Calculated properties

Crystal	Space group	Method	Result	experiment
Fe2CoRh8	C2/m	r2SCAN	maximum sphere-projected spin moment 3.29 Bohr magnetons	-
CuSeO3	P-1	r²SCAN+U	maximum sphere-projected spin moment 0.72 Bohr magnetons	CuSeO3 (monoclinic, P21/c): ordered moment = 0.46 μB (for Cu, 1.5 K, neutron diffraction)
LiAmSiO4	P21/c	r2SCAN	maximum sphere-projected spin moment 5.45 Bohr magnetons; average spin splitting in the highest 1 eV of occupied states 0.003 eV; average spin splitting in the lowest 1 eV of unoccupied states 0.004 eV; relative energy of the lowest-lying non-altermagnetic spin structure (lowest altermagnet taken as zero) 0.1 meV per magnetic atom	-
Cs3ThPu2Te6	C2/m	r²SCAN+rVV10	maximum sphere-projected spin moment 5.27 Bohr magnetons	-
Co2F5	Cc	r²SCAN+U	maximum sphere-projected spin moment 3.06 Bohr magnetons; average spin splitting in the highest 1 eV of occupied states 0.018 eV; average spin splitting in the lowest 1 eV of unoccupied states 0.018 eV	-
C10H14MnN8O2	P-1	r²SCAN+rVV10	maximum sphere-projected spin moment 4.19 Bohr magnetons	-
Rb4RhO4	I4/m	r2SCAN	maximum sphere-projected spin moment 1.34 Bohr magnetons	-
UWC2	Pnma	r2SCAN	maximum sphere-projected spin moment 1.01 Bohr magnetons; relative energy of the lowest-lying non-altermagnetic spin structure (lowest altermagnet taken as zero) -6.0 meV per magnetic atom	-
C2H12Fe2N2O10P2	P21/c	r²SCAN+U+rVV10	maximum sphere-projected spin moment 4.04 Bohr magnetons; average spin splitting in the highest 1 eV of occupied states 0.033 eV; average spin splitting in the lowest 1 eV of unoccupied states 0.007 eV; relative energy of the lowest-lying non-altermagnetic spin structure (lowest altermagnet taken as zero) 0.0 meV per magnetic atom	-
Cr2Rh8Pt	C2/m	r2SCAN	maximum sphere-projected spin moment 2.58 Bohr magnetons	-
GaRh3O6	P2/m	r2SCAN	maximum sphere-projected spin moment 0.28 Bohr magnetons	-
FeIn2AlO6	R3	r²SCAN+U	maximum sphere-projected spin moment 3.98 Bohr magnetons	-
Tl2TcCl4F2	C2/m	r²SCAN+rVV10	maximum sphere-projected spin moment 1.62 Bohr magnetons	-
Sr3PbNiO6	R-3c	r²SCAN+U	maximum sphere-projected spin moment 1.66 Bohr magnetons; relative energy of the lowest-lying non-altermagnetic spin structure (lowest altermagnet taken as zero) -0.3 meV per magnetic atom	-
PdAs2O6	P-31m	r2SCAN	maximum sphere-projected spin moment 1.36 Bohr magnetons	ordered moment = 1.92 μB (for Pd, 5 K, neutron powder diffraction)
Mn2Ta9S6	P-62m	r2SCAN	maximum sphere-projected spin moment 0.94 Bohr magnetons; relative energy of the lowest-lying non-altermagnetic spin structure (lowest altermagnet taken as zero) -11 meV per magnetic atom	-
TiFeCuAl	F-43m	r2SCAN	maximum sphere-projected spin moment 1.83 Bohr magnetons	-
LaCo4Al	Cmmm	r2SCAN	maximum sphere-projected spin moment 1.84 Bohr magnetons; relative energy of the lowest-lying non-altermagnetic spin structure (lowest altermagnet taken as zero) -209 meV per magnetic atom	-
2H-TaS2	-	r²SCAN+rVV10	maximum sphere-projected spin moment 0.32 Bohr magnetons	-